DFT results

We ran DFT (r2SCAN) on Sm6MoTe2 [P-62m] (remark: 4f moments left out) and found that its magnetic moment per atom is 0.19 Bohr magnetons per atom.
When Y2Ti3MoO12 [P-1] is calculated with DFT (r2SCAN), the density is 4.92 g cm⁻³, the decomposition energy ΔE_d (compound minus competing phases) is 8 meV per atom and the atomization energy per atom is 6.72 eV/atom.
We ran a learned potential, harmonic, on a structure that the potential relaxed and DFT didn't on MgIrH3 [Cmcm] (element: H) and found that its wavenumber of the lowest-lying q = 0 optical phonon computed with an ML potential (negative for an unstable mode) is 120 1/cm, its MLIP highest zone-center phonon frequency without the non-analytical correction is 2049 1/cm, its lowest vibrational wavenumber among modes that double the unit cell (machine-learned force field, negative when imaginary) is 33 1/cm, its largest imaginary phonon frequency from a machine-learning potential (given as negative, 0 if none) is -19 1/cm and its highest phonon frequency from a machine-learned interatomic potential is 2051 1/cm.
As measured, HfO2 (monoclinic, P21/c) has a smallest direct gap of 5.61 eV (powder, 300 K, diffuse reflectance). When cotunnite HfO₂ is calculated with DFT (r2SCAN), the calculated E_g (direct) is 3.97 eV.
We ran DFT (r2SCAN) on LiSmMnO₄ [I4mm] (remark: 4f moments left out) and found that its magnetic moment per atom is 0.00 Bohr magnetons per atom.
When LiScSe₂ [P3̄m1] is calculated with HSEsol, the calculated E_g (direct) is 2.90 eV and the density is 4.36 g cm⁻³.
Experimentally, PbCO3 (Pnma) has a volume of 13.54 Å³/atom (diffraction). We ran DFT (r2SCAN) on cerussite (PbCO₃) [Pnma] and found that its average volume per atom is 13.5 Å^3/atom.
We ran hybrid DFT (HSE06) on RbSbB₂O₆ [Pmn2₁] and found that its calculated E_g (direct) is 5.27 eV.